{"formula": "(112̄0) 4H-aluminum nitride surface", "sg": "P6₃mc", "xc": "r²SCAN", "surface ionization potential [eV]": 5.83}
{"formula": "Mn₂SiO₃(OH)₂·H₂O", "sg": "Pca2₁", "xc": "r2SCAN+U+rVV10 and HSE06", "remark": "signs depend on the cell's orientation", "piezoelectric constant e15 [C/m²]": 0.28, "piezoelectric constant e24 [C/m²]": 0.06, "piezoelectric constant e31 [C/m²]": 0.39, "piezoelectric constant e32 [C/m²]": 0.30, "piezoelectric constant e33 [C/m²]": 0.28}
{"formula": "CaGe₄O₉", "sg": "C2", "case": "O-site F, 4c position, (x, y, z) = (0.22, 0.67, 0.4), growth chemical potentials minimizing the defect's E_form", "xc": "r2SCAN with HSE06 band edges", "midgap formation energy [eV]": 0.20}
{"formula": "Gd₁₁Y₅O₂₄", "sg": "C2", "xc": "r²SCAN", "avg. Bader vol. (Gd) [Å^3]": 15.3, "avg. Bader vol. (Y) [Å^3]": 13.0, "avg. Bader vol. (O) [Å^3]": 16.1}
{"formula": "KTlAgF6", "sg": "C2", "xc": "r²SCAN", "θ_CW [K]": 1.0}
{"formula": "Mo3Rh2Ir3", "sg": "Immm", "case": "193Ir Mössbauer spectrum", "xc": "r²SCAN", "average isomer shift relative to Ir metal [mm/s]": 1.02}
{"formula": "Al₄TiO₈", "sg": "C2/m", "case": "O vacancy, Wyckoff site 4i, x = 0.36, y = 0, z = 0.54", "xc": "r2SCAN with HSE06 band edges", "remark": "further charges may be stable", "ZPL position for hole capture by a center of charge +1 [eV]": 3.20, "d_FC (hole capture, initial charge state +1) [eV]": 0.85, "⟨ħω⟩ (h⁺ capture, initial q = +1) [meV]": 87, "lower-bound Huang-Rhys factor for capture of a hole by the defect with charge +1": 9.8, "classical hole capture barrier (q = +1) [eV]": 1.62, "emission maximum assuming radiative hole capture by a center of charge +1 [eV]": 2.34}
{"formula": "amorphous In–O (40 at.% In and 60 at.% O)", "case": "In-site Al, averaged over sites", "xc": "HSE06", "remark": "this method missed its lab check; a learned potential made the glass; often inside a band", "vertical CTL (+1 → 0) vs. VBM [eV]": 2.16, "+1 → 0 charge transition level below the conduction band bottom, atoms fixed in the relaxed structure of charge state +1 [eV]": 0.00}
{"formula": "Ag₃PtCl₆F₂", "sg": "C2/m", "xc": "r²SCAN", "local magnetic moment on F [μ_B]": 0.10}
{"formula": "C₁₀H₉NO₄", "sg": "P1̄", "xc": "r2SCAN+rVV10", "calculated energy gap [eV]": 2.41}
{"formula": "hcp dysprosium", "xc": "r²SCAN", "free-carrier plasma energy without interband screening [eV]": 3.31, "lowest of the three principal unscreened plasma energies [eV]": 3.10, "lowest-energy plasmon [eV]": 7.50, "solar absorptance of an opaque sample [%]": 44, "luminous transmittance T_lum for a 10 nm thin film [%]": 24, "width of the energy range where the principal components of Re ε differ in sign [eV]": 0.00}
{"formula": "Y2NiS", "sg": "Cmcm", "xc": "r²SCAN", "atomic volume [Å^3/atom]": 20.9}
{"formula": "BaPd₃Sb₂", "sg": "C2/m", "xc": "r²SCAN", "barium 5p occupation number per atom": 6.0, "Ba 5p-band center vs. E_F (occupied states) [eV]": -13.78, "palladium 4d occupation number per atom": 9.4, "Pd 4d-band center vs. E_F (occupied states) [eV]": -2.95, "antimony 5s occupation number per atom": 1.6, "Sb 5s-band center vs. E_F (occupied states) [eV]": -9.76}
{"formula": "K₃PuCl₆", "sg": "R3̄", "xc": "r2SCAN+U", "absolute difference between majority- and minority-spin VBM energies [eV]": 2.03, "energy of the other spin channel's band edge above the conduction band minimum [eV]": 1.69}
{"formula": "CBr3F3Ge", "sg": "C2/m", "case": "at 4 GPa", "xc": "r2SCAN+rVV10", "remark": "doubtful", "reciprocal of the direction-averaged inverse hole effective mass [m_e]": 2.028}
{"formula": "Bi₄Te₂O₉Br₂", "sg": "P4mm", "xc": "r2SCAN+rVV10 shifted to the HSE06 gap", "refractive index for 589 nm light polarised normal to the c axis": 2.56, "n_c(589 nm)": 2.36}
{"formula": "Ca₅Au₄Mg", "sg": "P4/mmm", "case": "under uniaxial strain of -1.2% in the [001] direction", "xc": "r²SCAN", "mean ε_trans [%]": 0.358}
{"formula": "CsKZrS3", "sg": "C2/c", "case": "Nb on Zr's site, in the growth that favours it most", "xc": "r2SCAN+rVV10 with HSE06 band edges", "midgap formation energy [eV]": 0.48}
{"formula": "NaZnBe₂F₈", "sg": "C2/m", "xc": "r²SCAN", "NN Be–F separation [Å]": 1.53, "NN Zn–F separation [Å]": 1.90, "NN Na–F separation [Å]": 2.26}
{"formula": "Al4Sb3As", "sg": "P-43m", "case": "Sb on Al's site", "xc": "r2SCAN+rVV10 with HSE06 band edges", "remark": "further charges may be stable", "(2+/+) CTL above the VBM [eV]": 0.43, "(2+/+) CTL below the CBM [eV]": 0.99, "(+/0) CTL above the VBM [eV]": 0.86, "donor ionization energy (+/0) [eV]": 0.56}
{"formula": "CuCl (copper(I) chloride)", "sg": "Fm3̄m", "xc": "r²SCAN", "atomic volume [Å^3/atom]": 16.4, "experimental value": "CuCl (P63mc): volume = 21.25 Å³/atom (diffraction)"}
{"formula": "Nb₆As₅P", "sg": "P6̄2m", "xc": "PBEsol", "atomic volume [Å^3/atom]": 16.9}
{"formula": "ZnTeMoO₆", "sg": "P2₁2₁2", "case": "two-dimensional (2D) nanosheet, 2 layers thick", "xc": "r2SCAN+D3(BJ)", "CBM depth below vacuum [eV]": 4.86}
{"formula": "(111̄) Pb₅Bi₂S₈ surface", "sg": "C2/m", "xc": "r²SCAN", "surface energy γ [J/m²]": 0.34}
{"formula": "Sc₃Ti₂TaN₆", "sg": "C2/m", "xc": "HSEsol", "density of states N(E) averaged over approximately E_F ± 0.4 eV [states/eV per atom]": 0.264}
{"formula": "Li₂AcAlSe₃S", "sg": "Cm", "xc": "r²SCAN", "atomic volume [Å^3/atom]": 23.3}
{"formula": "K₇GaAs₂", "sg": "Immm", "xc": "r²SCAN", "atomic volume [Å^3/atom]": 53.5}
{"formula": "K2Cd3Te4", "sg": "Pnma", "case": "(111) surface", "xc": "r2SCAN+rVV10", "surface energy γ [J/m²]": 0.41}
{"formula": "LiMgPdSn", "sg": "F4̄3m", "xc": "r²SCAN", "bulk resistivity at room temperature [μΩ·cm]": 8.3}
{"formula": "LuNbGe₄", "sg": "Amm2", "xc": "rev-vdW-DF2", "remark": "doubtful: it includes the strain energy of another functional's geometry", "heat of formation [eV/atom]": -0.43}
{"formula": "PuPt2", "sg": "Fd-3m", "xc": "PBEsol", "atomic volume [Å^3/atom]": 18.3, "experimental value": "volume = 18.53 Å³/atom (diffraction)"}
{"formula": "Y₃CmZr₄O₁₄", "sg": "R3̄m", "xc": "r²SCAN", "magnitude of the Cm spin magnetic moment with spin-orbit coupling [μ_B]": 6.24, "total spin mag. moment incl. SO coupling [μB per formula unit]": 6.83}